DFT-r2SCAN predicts that Zn2SnSe4 [I-4] (remark: signs depend on the cell's orientation) has a SHG tensor component d14 of -51.2 pm/V and a SHG tensor component d31 of -8.74 pm/V.
DFT-PBEsol gives Cs2AgRhF6 [Fm-3m] (remark: doubtful) a reciprocal of the direction-averaged inverse hole effective mass of 7.335 m0.
DFT-r2SCAN gives Mg7Pd2Ga2 [C2/m] an interband contribution to ε2 at 0.5 eV of 81, an interband contribution to ε2 at 0.75 eV of 59, an interband contribution to ε2 at 1 eV of 43, an interband contribution to ε2 at 1.25 eV of 37, an interband contribution to ε2 at 1.5 eV of 37 and an interband contribution to ε2 at 2 eV of 23.
a search for hops corrected in HSE06 (with a learned potential, which alone relaxed some or all structures) predicts that SrGd2O4 [Pnma] (remark: here with no correction for the supercell's size) has an O vacancy migration barrier along the lowest-energy path (HSE06) of 0.57 eV.
HSE06 with spin–orbit coupling gives Sb4Se3 [R-3m] a 300 K thermoelectric power (TEP) without doping of 35 μV/K, a 600 K thermoelectric power (TEP) without doping of 35 μV/K and a 900 K thermoelectric power (TEP) without doping of 12 μV/K.
r2SCAN+rVV10 gives the (001) surface of Cs2MnSnTe4 [Fddd] (ending in Cs over 2 Te, from the bulk band edges) a CBM depth below vacuum of 3.41 eV.
r2SCAN+rVV10 gives FeAl3Si2 (100) on top of TiS2 (0001) a minimum interfacial distance of 2.27 angstrom and an interfacial dipole of -1.22 eV.
r2SCAN+rVV10 predicts that AgAlCl5 [C2/c] has a phonon free energy Fph(50 K) of 33 meV/atom, a phonon free energy Fph(100 K) of 28 meV/atom, a phonon free energy Fph(200 K) of 5 meV/atom, a phonon free energy Fph(298 K) of -28 meV/atom, a phonon free energy Fph(600 K) of -170 meV/atom and a phonon free energy Fph(1000 K) of -418 meV/atom.
DFT-r2SCAN gives Ba3Rh2HfO9 [P-3m1] a mean vibrational wavenumber of the Ba sublattice of 111 cm-1, a mean vibrational wavenumber of the Rh sublattice of 244 cm-1, a mean vibrational wavenumber of the Hf sublattice of 156 cm-1 and a mean vibrational wavenumber of the O sublattice of 363 cm-1.
DFT-HSE06 gives the point defect Nb_Ti in BaTi2O5 [Pnma] (Wyckoff 4c, x = 0.27, y = 0.25, z = 0.9) a (1+/0) defect level above the top of the valence band of 3.93 eV, a (1+/0) defect level below the bottom of the conduction band of 0.60 eV, a (0/1-) defect level above the top of the valence band of 4.44 eV and a (0/1-) defect level below the bottom of the conduction band of 0.09 eV.
DFT-r2SCAN predicts that NiRhPd4 [C2/m] has a partial DOS of Ni 3d states at EF per eV and Ni atom of 0.78, a partial DOS of Rh 4d states at EF per eV and Rh atom of 1.28 and a partial DOS of Pd 4d states at EF per eV and Pd atom of 0.71.
DFT-r2SCAN predicts that Sc3Mg3Pd2Au [P-62m] has a B0 of 86 GPa.
r2SCAN+rVV10 gives Ba4SiAt4 [C2/m] a distance to the convex hull of 9 meV/atom, a calculated density of 5.42 g cm⁻³ and a DFT+SOC formation energy of -1.309 eV/atom.
DFT-r2SCAN gives La11Cu4Zn9 [Cmmm] a net magnetization of 0.00 μB per atom.
DFT-r2SCAN predicts that TlCu4S3 [P4/mmm] has a bare Drude plasma energy of 2.22 eV, a minimum unscreened ħω_p over polarizations of 1.24 eV, an energy of the lowest-lying plasmon of 0.89 eV, a width of the transparent region above the plasmon frequency of 0.38 eV, a solar energy absorption of an opaque layer of 70 % and a VLT (10 nm film) of 53 %.
DFT-r2SCAN predicts that Sc2Zr3NbN6 [C2/m] (remark: metallic, and in good metals electrons carry most of the heat) has a ratio of bulk to shear moduli (K/G) of 1.52, a longitudinal sound velocity of 8.58 km/s, a transverse sound velocity of 5.08 km/s, an average elastic wave velocity vm of 5.62 km/s, a Debye characteristic temperature of 741 K and a minimum lattice thermal conductivity κ_min of 2.0 W/m-K.
r2SCAN+rVV10 gives a (1-10)-oriented surface of C8H11NO7 [P-1] (HO termination above O) a surface energy of 0.18 J m-2.
DFT-r2SCAN gives SrRuB [P4/nmm] a superconducting transition temperature for μ* = 0.10 of 0.24 K and a superconducting transition temperature for μ* = 0.16 of 0.00 K.
DFT-r2SCAN gives Sn(SO3)2 [P21/c] an electric field gradient (EFG) Vzz at tin nuclei of 2.60 ×10²¹ V/m², a ηQ(Sn) of 0.84, an electric field gradient (EFG) Vzz at sulfur nuclei of -22.2 ×10²¹ V/m², a ηQ(S) of 0.08, a S quadrupolar coupling constant CQ (absolute value) of 37.3 MHz and a highest zero-field quadrupole resonance frequency of the S nuclei of 18.7 MHz.
DFT-PBEsol gives Pb2SnSeTe2 [Immm] (remark: without LO-TO splitting) a highest Γ-point phonon frequency of 122 cm-1.
DFT-r2SCAN predicts that MgRh3B [P6_3/mmc] has a Bader partial charge averaged over Mg sites of 1.61 e, a Bader partial charge averaged over Rh sites of -0.63 e and a Bader partial charge averaged over B sites of 0.29 e.
DFT-r2SCAN gives RhAu2Ga8 [C2/m] a bare Drude plasma energy of 5.81 eV, a minimum unscreened ħω_p over polarizations of 5.49 eV, an energy of the lowest-lying plasmon of 14.43 eV, a −ε1/ε2 at 633 nm of 0.71, a solar energy absorption of an opaque layer of 26 % and a VLT (10 nm film) of 17 %.
DFT-r2SCAN gives KNaGeO3 [Pna2_1] a wavenumber of the most intense Raman band of 464 cm-1, an integrated intensity of the strongest Raman line as a percentage of the total of 22, a Raman efficiency of the strongest peak of 42 ×10⁻⁹ per cm per sr, a total Raman scattering efficiency S of 190 ×10⁻⁹ per cm per sr and a directionally averaged high-frequency permittivity of 2.69.
DFT-PBEsol gives the point defect Se_S (next to 1 Mo and 2 W) in a sheet of WMoS2Te2 (1 of 12 replaced) a calculated max. energy gap near EF of 1.212 eV and a calculated E_gap (HOMO-LUMO) of 1.212 eV.
r2SCAN+rVV10 gives Cmmm Nb5B6(010) on P63/mmc Ru(0001) a work of separation W_sep of 5.00 J m-2, a minimum interfacial distance of 2.45 angstrom and a contact potential difference of -1.14 eV.
r2SCAN+rVV10 gives PtSi (100) on top of Co2FeAl (111) a minimum interfacial distance of 2.26 angstrom.
r2SCAN+rVV10 gives Ba2Ti3S8 [C2/m] a distance to the convex hull of 104 meV/atom, a cohesive energy (E_coh) of 5.14 eV/atom and a calculated density of 3.50 g cm⁻³.
a hybrid's calculation of manganese's light (HSE06 ΔSCF on r2SCAN+U's structure, scaled to measurement) predicts that MgAl2S4 [R-3m] has a photon energy of Mn(II) emission of 1.526 eV.
DFT-r2SCAN gives BaInAlF6 [P3m1] a peak electromechanical coupling k² of the shear thickness mode of 17.7 %, a largest effective e31 of a substrate-clamped film of 1.60 C/m2 and a highest piezoelectric harvester figure of merit of 12.0 GPa.
DFT-r2SCAN gives Ba6RhAu2In [R3] a number of interstitial electrons per formula unit of 0.19.
DFT-HSE06 gives Y2AgCd [P4/mmm] (+3.6% biaxial strain in the (001) plane) a D(E) averaged from about 0.2 eV below to about 0.2 eV above EF of 0.538 states/eV per atom and a Fermi-surface average of vF of 6.272 10⁵ m/s.
DFT-r2SCAN predicts that ZrTi2B6 [P6/mmm] has a partial DOS of Zr 4d states at EF per eV and Zr atom of 0.17, a partial DOS of Ti 3d states at EF per eV and Ti atom of 0.32 and a partial DOS of B 2p states at EF per eV and B atom of 0.030.